First-principles data

GW (G₀W₀@PBE) gives tetragonal PtS (space group #131) (at a pressure of 12 GPa) a calculated E_gap of 0.85 eV. Experiment gives PtS (P42/mmc) at ambient pressure an optical gap of 0.8 eV (298 K).

r2SCAN+U gives tetragonal LiNiO2 (space group #141) a cell volume per atom of 8.2 Å3/atom.

r2SCAN gives C15b ZrCu5 a crystallographic density D_x of 8.55 g/cm3, a decomposition energy ΔE_d (compound minus competing phases) of -7 meV/atom, a cohesive energy of 4.33 eV/atom and a D(E_F) of 0.63 per eV per atom.

PET-OMAD-S (machine-learned potential) predicts that WMoN2 (space group P3m1) has a cell volume per atom of 11.5 Å3/atom.

r2SCAN+rVV10 predicts that In2Te5(I) has a cell volume per atom of 35.1 Å3/atom. Experimentally, In2Te5 (C2/c) has a volume of 35.19 Å³/atom (diffraction).

PBEsol predicts that theta-TaN (space group P-6m2) (+1.5% uniaxial strain along [1-100]) has an average transverse strain of -0.306 %.

r2SCAN predicts that monoclinic Au4In (space group #11) has a net magnetization of 0.00 μB per atom.

r2SCAN gives tetragonal BaPd2Sb2 (space group #139) a solar-weighted absorptance of a planar surface of 48 %, a −ε_1/ε_2 at 633 nm of 0.11, a reflectivity R(λ = 633 nm) of 50 %, a luminous transmittance in daylight (10 nm film) of 38 % and a variation of reflectance R with polarisation at 633 nm of 21 points.

PBEsol gives orthorhombic WTaSi (space group #46) (in the HfTaSi lattice) a mean nearest-neighbor separation of 2.633 Å and a ⟨d⟩ from the W site to its 15 NNs of 3.069 Å.

r2SCAN+U predicts that orthorhombic V3OF5 (space group #31) has a crystallographic density D_x of 4.09 g/cm3 and a decomposition energy ΔE_d (compound minus competing phases) of 8 meV/atom.

PBEsol predicts that trigonal Pt2Be2Si (space group #164) has a crystallographic density D_x of 10.79 g/cm3 and a D(E_F) of 0.31 per eV per atom.

PBEsol predicts that YPt2In (space group P63/mmc) has a net magnetization of 0.00 μB per atom.

r2SCAN predicts that ZrBe2Si2 (space group I4/mmm) has a formation energy of -0.18 eV/atom.

PBE predicts that rhombohedral LiCr2VO6 (space group #146) has a formation energy of -2.12 eV/atom.

r2SCAN predicts that cubic Li2MgGe (space group #225) has a calculated E_gap of 0.00 eV.

r2SCAN+U predicts that Na3Mn2OsO6 (space group C2/m) (remark: the magnetic order is undecided) has a net magnetization of 0.00 μB per atom.